Computed values

compound  symmetry  system  theory  remark  result  expt.
orthorhombic HfZrAu₂  Pmmm  -  PET-OMAD-S (machine-learned potential)  -  bulk modulus 138 GPa  -
zinc-blende SiGe  F-43m  +2% uniaxial strain along [001]  LDA  -  mean electron mass 0.26 electron masses  -
tetragonal Ga₂GeTe  I4̄2d  -  r2SCAN+rVV10  -  elastic constant (C11) 86.4 GPa; elastic constant (C12) 40.5 GPa; elastic constant (C13) 39.3 GPa; elastic constant (C33) 88.9 GPa; elastic constant (C44) 42.8 GPa; elastic constant (C66) 42.9 GPa  -
monoclinic Cu₂AsPO₇  Cm  -  r2SCAN+U  -  quadrupole coupling size (As) 121 MHz; highest NQR line (As) 60.7 MHz; field gradient Vzz (P) 5.32 ×10²¹ V/m²; field gradient's asymmetry (P) 0.45  -
tetragonal SrAg₂F₈  I422  electrons  HSE06+SOC  -  Seebeck coefficient at 600 K (doping 1e+18 per cm³) -791 μV/K; Seebeck coefficient at 600 K (doping 1e+19 per cm³) -593 μV/K; Seebeck coefficient at 600 K (doping 1e+20 per cm³) -395 μV/K; Seebeck coefficient at 600 K (doping 1e+21 per cm³) -198 μV/K  -
brownmillerite Ba₂In₂O₅  -  Cr_In defect, Wyckoff site 4b, x = 0.25, y = 0.56, z = 0.03  r2SCAN with HSE06 band edges  further charges may be stable  zero phonon line (hole capture at charge +1) 1.22 eV; relaxation energy (hole capture at charge +1) 0.93 eV; mean phonon energy (hole capture at charge +1) 77 meV; classical barrier to nonradiative capture (hole capture at charge +1) 0.02 eV  -
tetragonal AgCd₂InS₄  I4̄2m  electrons  PBEsol on HSE06 bands  -  drift mobility at 300 K 540 cm²/(V s); weighted mobility at 300 K 37 cm²/(V s); diffusion coefficient at 300 K 14 cm²/s; momentum relaxation time at 300 K 55 fs; acoustic branches share of resistance to nearest 5 percent 5; conductivity mass at 300 K 0.18 m_e  -
delafossite CuGaO₂  -  P = 2.5 GPa  PBEsol  without LO-TO splitting  top optical phonon 718 cm⁻¹  CuGaO2 (rhombohedral delafossite, R-3m) at ambient pressure: highest zone-centre phonon = 729 cm⁻¹ (Raman spectroscopy)
orthorhombic AgTaO(SeO₃)₂  Cmcm  -  r2SCAN+rVV10 shifted to the HSE06 gap  -  refractive index at long wavelengths 2.05; electronic permittivity 4.22; refractive index at 589 nm 2.11; birefringence at long wavelengths 0.195; birefringence at 589 nm 0.214; Abbe number 28  -
orthorhombic W₂RuIr₅  Amm2  -  r²SCAN  -  field gradient Vzz (Ru) -3.48 ×10²¹ V/m²; field gradient's asymmetry (Ru) 0.35; quadrupole coupling size (Ru) 38.7 MHz; highest NQR line (Ru) 11.4 MHz  -
Ba6N3H2I  P-3m1  -  r2SCAN+SOC  -  valence spin splitting 0.00 meV; valence spin splitting coefficient α 0.00 eV Å; conduction spin splitting 0.00 meV; conduction spin splitting coefficient α 0.00 eV Å  -
tetragonal ZrNbFe₂Co₂AlSn  P4̄m2  double counting: fixed, bands: r2scan, kelvin: 600  r2SCAN+DMFT at 600 K with a fixed double counting, paramagnetic  -  paramagnet's gap by DMFT 0.0 eV; paramagnet's largest lasting local moment along one axis by DMFT 0.64 μB; largest instantaneous local moment along one axis by DMFT 1.74 μB  -
monoclinic CsRbHfO₃  C2/c  -  r²SCAN  -  theoretical least direct gap with spin-orbit coupling 4.01 eV  -
monoclinic C₁₄H₈Cu₂N₁₄  P2₁/c  -  r2SCAN+rVV10  -  net moment 0.00 μB per atom  -
anti-Ruddlesden–Popper Ca₄Bi₂O  -  Sn_Bi defect  r2SCAN+rVV10 with HSE06 band edges  -  transition level above valence band (0/-1) 0.01 eV; transition level below conduction band (0/-1) 1.41 eV  -
rhombohedral MgHfAs₂  R3̄m  -  r²SCAN  without LO-TO splitting  top optical phonon 226 cm⁻¹  -